[the Hubbard-I limit (on PBEsol, with multiplets scaled to measurement)] cesium potassium europium fluoride Cs2KEuF6 (#225): valence-band-to-4f charge-transfer energy = 4.85 eV, Hubbard-I lanthanide valency = 3